First-principles data

r2SCAN run on NaMnO4 in P2_1/c finished: calculated Eg = 2.15 eV
B1WC run on Zn2SSe in Pmc21 finished: calculated Eg = 2.74 eV
r²SCAN-L run on ordered Cd0.5Zn0.5S0.875Se0.125 in P3m1 finished: calculated Eg = 1.03 eV
vdW-DF-C09 run on Ni2Co3Pd in P-6m2, -0.5% biaxial strain in the (11-20) plane finished: calculated Eg = 0.00 eV
CAM-B3LYP run on LaVO4 in P21/c, on the r2SCAN structure finished: calculated Eg = 8.37 eV; vs experiment: band gap 3.4 eV (monoclinic monazite, powder, 300 K, diffuse reflectance)
HSE06+D3 run on ordered Hg0.5Cd0.5Te in Pna2_1 finished: calculated Eg = 0.90 eV
HSE06 run on Cd3ZnTe4 in P-43m finished: calculated Eg = 1.71 eV
HSE06 run on Pb9O4Br10 in P4/n finished: calculated Eg = 3.63 eV
HSE06 run on ordered Ge2ZnO2Br1.5Cl0.5 in P1 finished: calculated Eg = 3.28 eV
r²SCAN0 run on Tl2S in R3, geometry: r2SCAN-rVV10 finished: calculated Eg = 2.13 eV; vs experiment: band gap 1.12 eV (anti-CdI2-type superstructure, optical absorption)
r2SCAN run on HfZr2NiIr2Ga3 in Amm2 finished: calculated Eg = 0.00 eV
GW (G₀W₀@r²SCAN) run on CdAl4As4S in R3m finished: calculated Eg = 2.63 eV
TASK run on In4Al3N2As5 in R3m finished: calculated Eg = 0.00 eV
rev-vdW-DF2 run on TlI-type TlBr, 2D sheet, 4L finished: calculated Eg = 2.19 eV; vs experiment: bulk TlBr (cubic, Pm-3m): band gap 2.68 eV (298 K)
HSE06 run on KPbCoCl5 in C2/c finished: calculated Eg = 4.03 eV
TPSSh run on LaAlSe2 in Pm finished: calculated Eg = 0.68 eV
r²SCAN+rVV10 run on Tl3ZnCl5 in I4/mcm finished: calculated Eg = 3.55 eV
HISS run on Ti2AlC in R-3m, biaxially strained by -1.5% in the (11-20) plane finished: calculated Eg = 0.00 eV; vs experiment: unstrained Ti2AlC (MAX phase, P63/mmc): band gap 0 eV (a metal, no gap)
optB88-vdW run on Hg5Cu in P4/mmm finished: calculated Eg = 0.00 eV
vdW-DF-cx run on Na3AgBr3I in Pm-3m finished: calculated Eg = 1.45 eV
r²SCAN+U run on Y2CoAlO6 in P2_1/c finished: calculated Eg = 2.87 eV
HISS run on Sr2CuP2O8 in C2/m (remark: not the ground state) finished: calculated Eg = 4.76 eV
HSE06 run on Pd2SbO6 in P4_2/mnm finished: calculated Eg = 0.00 eV
mTASK run on ordered Mg0.25Cd0.25Hg0.5S in Cm finished: calculated Eg = 1.73 eV
HSE06 run on C12H14N4O6Zn in P-1 finished: calculated Eg = 3.98 eV
HSE06+D3(BJ) run on CH7N7O4 in Pc, biaxially strained by -2% in the (001) plane (remark: doubtful: the cell isn't fully relaxed) finished: calculated Eg = 3.93 eV
r2SCAN run on Au2CuIn4 in R-3m finished: calculated Eg = 0.00 eV
HSE06 run on PbSb2O6-type SrSb2O6 finished: calculated Eg = 4.90 eV; vs experiment: band gap 5.0 eV (powder, optical)
HSE06 run on Y2Sc2CSb2 in I4/mmm finished: calculated Eg = 0.00 eV
HSE06 run on K3Sr2TcO6 in C2/m finished: calculated Eg = 1.76 eV
r²SCAN+U run on Cu2O3 in R-3c finished: calculated Eg = 0.92 eV
rev-vdW-DF2 run on HfZr2S3Se3 in R3 finished: calculated Eg = 0.49 eV